Calculated properties

We ran r²SCAN with HSE06 band edges on H<sub>i</sub> in Al<sub>2</sub>CaO<sub>6</sub>Si (Cc, No. 9) (at the defect's most favorable μ limit) and found that its energy of formation for net charge +1 with the electron chemical potential at the VBM is -2.19 eV and its energy of formation for net charge -1 with the electron chemical potential at the VBM is 6.59 eV.

When Au<sub>5</sub>Co (P4/mmm, No. 123) is calculated with r²SCAN, the ΔH<sub>f</sub> is 0.07 eV/atom.

When a GeNTe(001) slab (C2/m, No. 12) (N termination above N, from the bulk band edges) is calculated with HSE, the CBM depth below vacuum is 3.38 eV.

We ran r²SCAN+rVV10 on K<sub>3</sub>Te<sub>4</sub>U (P2/c, No. 13) and found that its ΔH<sub>f</sub> is -1.15 eV/atom.

We ran r²SCAN on Cr in contact with BAs(001) and found that its interfacial energy σ is 1.91 J/m².

We ran r²SCAN on BiIn<sub>2</sub>O<sub>8</sub>Sb (Cmmm, No. 65) and found that its high-frequency dielectric constant is 5.13, its ionic contribution to the dielectric constant is 8.24, its RI is 2.27, its birefringence is 0.192, its normal-incidence reflectance below the band gap is 0.150 and its optical polarizability is 21.3 Å³ per formula unit.

We ran r²SCAN on a Co<sub>5</sub>Ge<sub>3</sub>Mn(0001) slab (P6<sub>3</sub>/mcm, No. 193) and found that its surface formation energy is 1.13 J/m².

We ran r²SCAN on Ba<sub>2</sub>Ga<sub>3</sub>Ir (P6<sub>3</sub>/mmc, No. 194) and found that its Ga NQCC (absolute value) is 42.3 MHz and its highest pure quadrupole resonance frequency of gallium is 22.5 MHz.

We ran r²SCAN+rVV10 on C<sub>18</sub>H<sub>12</sub>N<sub>4</sub> (P-1, No. 2) (+3% biaxial strain in (001), no Poisson relaxation) (remark: doubtful) and found that its harmonic mean of the directional hole effective masses is 1.216 m₀.

When Mn<sub>2</sub>RuTe<sub>6</sub> (P-31m, No. 162) is calculated with r²SCAN+rVV10, the Fermi-level DOS projected onto Mn 3d orbitals (per eV per Mn atom) is 0.22, the Fermi-level DOS projected onto Ru 4d orbitals (per eV per Ru atom) is 1.08, the Fermi-level DOS projected onto Te 5s orbitals (per eV per Te atom) is 0.009 and the Fermi-level DOS projected onto Te 5p orbitals (per eV per Te atom) is 0.53.

We ran HSE on Pb5Hg2S6Se (Imm2) (on the lattice of Cd5Hg2S6Se) and found that its mean nearest-neighbour distance is 2.549 Å and its average distance from the Pb site to its 4 nearest neighbors is 2.633 Å.

We ran r²SCAN+rVV10 shifted to the HSE06 gap on K2PdSb2 (Cmcm) and found that its computed energy difference ΔE (absorption onset minus band gap) is 0.41 eV, its threshold energy for direct absorption of 10 per micrometer is 1.67 eV, its direct contribution to the absorption coefficient at 589 nm is 46 per μm and its photovoltaic efficiency limit of a 0.5 μm film from direct optical transitions is 21.4 %.

We ran r²SCAN+rVV10 on the Au(111)/baddeleyite-type ZrO<sub>2</sub>(001) interface (remark: this method failed a lab check: a work of adhesion's change between two substrates) and found that its work of interfacial separation per unit area is 0.82 J/m², its min(W<sub>sep</sub>, 2γ_metal) is 0.82 J/m² and its contact angle is 109 °.

When ZrNb(PO4)3 (R3c) is calculated with r²SCAN, the most intense Raman peak is 1104 cm⁻¹, the area fraction of the most intense Raman line in per cent is 9, the Raman scattering efficiency of the most intense mode is 55 ×10⁻⁹ per cm per sr, the Raman efficiency summed over all modes is 580 ×10⁻⁹ per cm per sr and the Tr(ε<sub>∞</sub>)/3 is 3.13.

When CaAg in contact with Ge(111) is calculated with r²SCAN with HSE06 band edges (remark: this method failed its lab check), the Φ<sub>Bn</sub> is 0.50 eV and the Φ<sub>Bp</sub> is 0.15 eV.

We ran r²SCAN on CuIr<sub>2</sub>Nb (P4/mmm, No. 123) and found that its lowest q = 0 optical phonon frequency ν<sub>opt</sub> (minus sign if imaginary) is 82.05 cm⁻¹.

We ran HSE on LiMnNaO<sub>3</sub> (C2/m, No. 12) and found that its computed smallest direct gap is 3.82 eV.

When AlN<sub>4</sub>Sc<sub>2</sub>Y (P4mm, No. 99) (lattice parameters set to Sc<sub>2</sub>InAlN<sub>4</sub> values) is calculated with HSE, the lowest q = 0 optical phonon frequency ν<sub>opt</sub> (minus sign if imaginary) is -169.9 cm⁻¹.

When Al<sub>3</sub>CoSc<sub>3</sub>Sn<sub>2</sub> (P-62m, No. 189) is calculated with r²SCAN, the Fermi-level DOS projected onto Sc 3d orbitals (per eV per Sc atom) is 0.53, the Fermi-level DOS projected onto Co 3d orbitals (per eV per Co atom) is 0.47, the Fermi-level DOS projected onto Al 3p orbitals (per eV per Al atom) is 0.13, the Fermi-level DOS projected onto Sn 5s orbitals (per eV per Sn atom) is 0.009 and the Fermi-level DOS projected onto Sn 5p orbitals (per eV per Sn atom) is 0.097.

When AlCa<sub>2</sub>In (Amm2, No. 38) is calculated with r²SCAN, the ΔH<sub>f</sub> is -0.41 eV/atom.

When Y2Mn2B2C (C2/m) is calculated with r²SCAN, the bulk modulus B is 126 GPa.

We ran HSE on YSc2S2 (R-3m) and found that its size of the largest magnetic moment inside any scandium atomic sphere is 0.15 μ_B.

We ran rVV10 on orthorhombic copper metagermanate (under biaxial strain of -0.5% in the (001) plane) (remark: not the ground state) and found that its V/N is 12.3 Å^3/atom. In the lab, unstrained CuGeO3 (Pmma) shows a volume of 11.95 Å³/atom (diffraction).

When CN<sub>3</sub>Ta<sub>4</sub> (Pm-3m, No. 221) is calculated with r²SCAN, the computed electronic band gap E<sub>g</sub> with SOC included is 0.00 eV.

When electrons as charge carriers in Ag<sub>2</sub>SSnTe<sub>3</sub>Zn (Cm, No. 8) is calculated with r²SCAN + SOC (remark: The undoped crystal's own electrons and holes change the coefficient by 10 μV/K or more up to 10¹⁸ per cm³ at 300 K, up to 10¹⁹ at 600 K and up to 10²⁰ at 900 K, and the second set's often at heavier doping and lower temperature too. Those values hang on the gap, and on giving electrons and holes the same relaxation time. r2SCAN usually makes a gap too narrow. HSE06 gives these bands a gap of 0.39 eV), the Seebeck coefficient (1e+18 cm⁻³ doping, 900 K) is -35 μV/K, the Seebeck coefficient (1e+19 cm⁻³ doping, 900 K) is -58 μV/K and the Seebeck coefficient (1e+20 cm⁻³ doping, 900 K) is -138 μV/K.

We ran PBEsol+DMFT on Fe<sub>Ge</sub> in beta-trigermanium tetranitride (P6<sub>3</sub>/m, No. 176) (1 out of 18) and found that its largest screened d-shell local moment in the paramagnetic phase is 3.722 μ_B and its highest instantaneous on-site magnetic moment of the d electrons is 3.864 μ_B.

We ran r²SCAN on AgAu<sub>3</sub>Zn<sub>2</sub> (Cmmm, No. 65) and found that its ε<sub>2</sub> at 3 eV excluding the intraband (Drude) term is 6.9 and its ε<sub>2</sub> at 5 eV excluding the intraband (Drude) term is 4.0.

When UO<sub>2</sub>Cl<sub>2</sub>·H<sub>2</sub>O (P2<sub>1</sub>/m, No. 11) is calculated with r²SCAN+rVV10, the energy separation between the two highest valence bands is 0.00 eV.

When Bi2P4O13 (C2/c) is calculated with HSE, the computed smallest direct gap is 6.37 eV, the computed electronic band gap E<sub>g</sub> with SOC included is 5.32 eV and the computed smallest direct gap including spin–orbit coupling (SOC) is 5.34 eV.

When B<sub>2</sub>Mg<sub>2</sub>PdRh<sub>5</sub> (P4/mbm, No. 127) is calculated with r²SCAN, the ε′(633 nm) is -6.1 and the absorptive part ε<sub>2</sub> of the complex permittivity for 633 nm light is 24.

When a film of W(100) (Im-3m) on cubic Ca<sub>4</sub>Al<sub>6</sub>O<sub>13</sub>(100) is calculated with r²SCAN+rVV10, the shortest interatomic distance across the interface is 1.92 Å and the potential step due to the interface dipole is 2.95 eV.

We ran r²SCAN+rVV10 on Na<sub>2</sub>NpTe<sub>3</sub> (C2/m, No. 12) and found that its computed smallest direct gap is 0.92 eV and its computed electronic band gap E<sub>g</sub> with SOC included is 0.82 eV.